Computed values

r²SCAN with HSE06 band edges run on AgZnVO4 [I-4], interstitial H finished: transition level ε(1+/0) measured from the VBM = 2.70 eV, transition level ε(1+/0) measured down from the CBM = 1.07 eV, transition level ε(0/1−) measured from the VBM = 3.42 eV, transition level ε(0/1−) measured down from the CBM = 0.34 eV
HSE12s run on 6R-TaSe2 [R3m], Sb substituting for Se (site 2 of 4), 1 in 16 finished: average DOS within approximately ±0.4 eV of the Fermi level = 0.461 states/eV per atom
DFT (r2SCAN) run on ZrW4B5 [Cmcm] finished: calculated bandgap = 0.00 eV
r²SCAN+rVV10 run on YbMg2Sb2 [P-3m1] finished: dNN(Mg–Sb) = 2.83 Å, dNN(Yb–Sb) = 3.21 Å
DFT (r2SCAN) run on PtSi [P4/nmm] (remark: without LO-TO splitting) finished: top zone-centre optical mode = 392 cm^-1
DFT (r2SCAN) run on Sr2AgSn3 [Pmm2] finished: ε″ (interband, 3 eV) = 11, ε″ (interband, 5 eV) = 5.0
DFT (r2SCAN) run on LiMnNp2O8 [Cmmm] finished: hole effective mass along the a axis = 2.0 m₀
hybrid DFT (HSE06) run on HfV6P4 [P-6m2], neutral v_P (6-fold site), 33-atom cell, chemical potentials of the pure elements (remark: doubtful: it includes the strain energy of another functional's geometry) finished: defect formation energy = 3.96 eV
r²SCAN+rVV10 run on In4As3Te [I-42m] finished: energy width ΔE of the hyperbolic window = 0.00 eV, average imaginary part of the interband relative permittivity (800–2500 nm) = 1.6
DFT (r2SCAN) run on CoSb2-type RhP2 finished: maximum phonon frequency = 489 cm^-1, phonon band center = 303 cm^-1, Debye temperature θD from the average phonon frequency = 581 K, widest gap in the phonon density of states = 18 cm^-1, phonon zero-point energy EZP = 56.3 meV/atom, cV(298 K) = 0.376 kJ/(kg K)
r²SCAN+rVV10 with HSE06 band edges run on tetragonal CuGaS2 (110) contacted by CaF2-type NiSi2 (110) (remark: this method failed a lab check: a barrier's change between two metals on one substrate) finished: electron Schottky barrier = 1.03 eV, hole Schottky barrier = 1.16 eV
r²SCAN+D3 run on NaClO3 [P213] finished: formation energy from the elements = -0.78 eV/atom [measured: formation enthalpy -83.6 kcal/mol (291 K)]
r²SCAN with the gap of HSE06, with independent particles run on ilmenite-type TlSbO3 [R-3] finished: extinction coefficient k of the film at 365 nm = 0.00, optical constant n of the film at a wavelength of 365 nm = 2.37
DFT (r2SCAN) run on SrPdAgSi2 [I-4m2] finished: G-modulus = 47.0 GPa, E-modulus = 121 GPa, ν = 0.29, mass per unit volume = 6.19 g/cm^3, bulk modulus B = 94.1 GPa, universal anisotropy factor AU = 0.18
r²SCAN+U run on RbCaNpCl6 [P-31c] finished: per-atom electron population of the occupied Rb(4p) states = 6.0, occupied Rb 4p band centre relative to the VBM = -10.24 eV, per-atom electron population of the occupied Np(6d) states = 1.6, per-atom electron population of the occupied Np(5f) states = 4.2, occupied Np 5f band centre relative to the VBM = -0.21 eV, per-atom electron population of the occupied Cl(3p) states = 5.6
AM05 run on Sc6HfZr [Pmm2] (remark: doubtful: it includes the strain energy of another functional's geometry) finished: formation energy from the elements = 0.03 eV/atom
hybrid DFT (HSE06) run on Tl6AtBr5 [C2/m] finished: calculated bandgap = 2.52 eV
HSE06 + spin-orbit coupling run on Ba4Nb2WO12 [R3m], electron carriers finished: highest power factor normalised by the relaxation time at room temperature = 6.6 ×10¹⁰ W/(m K² s), highest power factor normalised by the relaxation time at 600 K = 22 ×10¹⁰ W/(m K² s), highest power factor normalised by the relaxation time at 900 K = 37 ×10¹⁰ W/(m K² s)
hybrid DFT (HSE06) run on SrMg2H6 [P4/mmm] finished: calculated bandgap = 3.76 eV
hybrid DFT (HSE06) run on orthorhombic perovskite LaScO3 finished: high-frequency dielectric constant = 4.30, frequency of the softest optical mode at the Brillouin-zone center = 93 cm^-1, frequency of the highest optical mode at the Γ point (LO–TO splitting included) = 673 cm^-1
hybrid DFT (HSE06) run on LiCl [P63/mmc], (10-10) surface, 12.3 Å film finished: calculated bandgap = 6.96 eV [measured: bulk LiCl (Fm-3m): band gap 9.4 eV]
r²SCAN+U+rVV10 shifted to the HSE06 gap run on Na2CrSnBr6 [P1] finished: long-wavelength refractive index = 1.98, high-frequency dielectric constant = 3.90, 589 nm refractive index = 2.07, long-wavelength birefringence = 0.017, birefringence value (Δn) at λ = 589 nm = 0.022, optical absorption edge at 1 μm⁻¹ (direct transitions only) = 2.38 eV
DFT (r2SCAN) run on HfTaCr4 [F-43m], (110)-oriented surface, outermost layer HfTaCr2, subsurface 2 Cr and, on the other side, outermost layer 2 Cr, subsurface HfTaCr2 finished: average surface formation energy = 3.35 J m⁻², half the trace of the mean surface stress tensor (tensile positive) = 2.4 N/m
HSE06, as a correction to r²SCAN run on Ti2Si2O7 [C2/m], (110) surface, against: water finished: surface ionization energy (HSE06) = 5.82 eV, surface EA (HSE06) = 2.64 eV